## Zr₂HgN in P6₃/mmc, #194
PBEsol, quasi-harmonic to first order, at constant pressure results
constant-pressure heat capacity at 300 K calculated with PBEsol: 89.2 J/(mol K)

## CeCo₆Ni₆B₆ in R-3m, #166
PBEsol, quasi-harmonic to first order, at constant pressure, with the electrons' part, if any results
constant-pressure heat capacity at 300 K calculated with PBEsol: 399 J/(mol K)

## Th₄Si₃ in I-43d, #220
PBEsol, quasi-harmonic to first order, at constant pressure, with the electrons' part, if any results
constant-pressure heat capacity at 300 K calculated with PBEsol: 169.4 J/(mol K)

## α-Ti₃SiC₂
PBEsol, quasi-harmonic to first order, at constant pressure, with the electrons' part, if any results
constant-pressure heat capacity at 300 K calculated with PBEsol: 112.8 J/(mol K)
measured: heat capacity = 110 J/(mol K) (ceramic, 298 K)

## Tm2AgIn in P4/mmm
PBEsol, quasi-harmonic to first order, at constant pressure, with the electrons' part, if any results
constant-pressure heat capacity at 300 K calculated with PBEsol: 102.0 J/(mol K)

## ScTi₂B₆ in P6/mmm, #191
PBEsol, quasi-harmonic to first order, at constant pressure results
constant-pressure heat capacity at 300 K calculated with PBEsol: 136.8 J/(mol K)

## Zr5Pb3P in P63/mcm
PBEsol, quasi-harmonic to first order, at constant pressure, with the electrons' part, if any results
constant-pressure heat capacity at 300 K calculated with PBEsol: 219.6 J/(mol K)

## Er₂Pd₆Be in Fm-3m, #225
PBEsol, quasi-harmonic to first order, at constant pressure, with the electrons' part, if any results
constant-pressure heat capacity at 300 K calculated with PBEsol: 212.4 J/(mol K)

## ErBeSi in P63/mmc
PBEsol, quasi-harmonic to first order, at constant pressure, with the electrons' part, if any results
constant-pressure heat capacity at 300 K calculated with PBEsol: 63.3 J/(mol K)

## chalcopyrite CaGeN₂
PBEsol, quasi-harmonic to first order, at constant pressure, with the electrons' part, if any results
constant-pressure heat capacity at 300 K calculated with PBEsol: 75.6 J/(mol K)

## NaTlBi₂ in P4/mmm, #123
PBEsol, quasi-harmonic to first order, at constant pressure results
constant-pressure heat capacity at 300 K calculated with PBEsol: 106.4 J/(mol K)

## LuPO₄ in I4₁/a, #88
PBEsol, quasi-harmonic to first order, at constant pressure results
constant-pressure heat capacity at 300 K calculated with PBEsol: 101.4 J/(mol K)
measured: LuPO4 (I41/amd): heat capacity = 99.72 J/(mol K) (298.15 K, fit to adiabatic and drop calorimetry)

## ThVB4 in Cmmm
PBEsol, quasi-harmonic to first order, at constant pressure, with the electrons' part, if any results
constant-pressure heat capacity at 300 K calculated with PBEsol: 101.4 J/(mol K)

## Na₂CaZn₃As₄ in Imm2, #44
PBEsol, quasi-harmonic to first order, at constant pressure, with the electrons' part, if any results
constant-pressure heat capacity at 300 K calculated with PBEsol: 247 J/(mol K)

## NaLuF₄ in I4₁/amd, #141
PBEsol, quasi-harmonic to first order, at constant pressure results
constant-pressure heat capacity at 300 K calculated with PBEsol: 137.4 J/(mol K)

## Lu₂CSb in P6₃/mmc, #194
PBEsol, quasi-harmonic to first order, at constant pressure, with the electrons' part, if any results
constant-pressure heat capacity at 300 K calculated with PBEsol: 91.6 J/(mol K)

## Mg5Rh8As3 in Pm-3m
PBEsol, quasi-harmonic to first order, at constant pressure, with the electrons' part, if any results
constant-pressure heat capacity at 300 K calculated with PBEsol: 387 J/(mol K)

## TmCd3 in Cmcm
PBEsol, quasi-harmonic to first order, at constant pressure results
constant-pressure heat capacity at 300 K calculated with PBEsol: 102.4 J/(mol K)

## Cr₄AlB₄ in Immm, #71
PBEsol, quasi-harmonic to first order, at constant pressure, with the electrons' part, if any results
constant-pressure heat capacity at 300 K calculated with PBEsol: 156.6 J/(mol K)

## La₂Hg₂Cd₁₂Zn₃ in C2/m, #12
PBEsol, quasi-harmonic to first order, at constant pressure, with the electrons' part, if any results
constant-pressure heat capacity at 300 K calculated with PBEsol: 492 J/(mol K)

## Sc₃Zr₅Co₄Si₈ in Pm, #6
PBEsol, quasi-harmonic to first order, at constant pressure, with the electrons' part, if any results
constant-pressure heat capacity at 300 K calculated with PBEsol: 456 J/(mol K)

## LuIr₂B₂ in Fddd, #70
PBEsol, quasi-harmonic to first order, at constant pressure, with the electrons' part, if any results
constant-pressure heat capacity at 300 K calculated with PBEsol: 105.5 J/(mol K)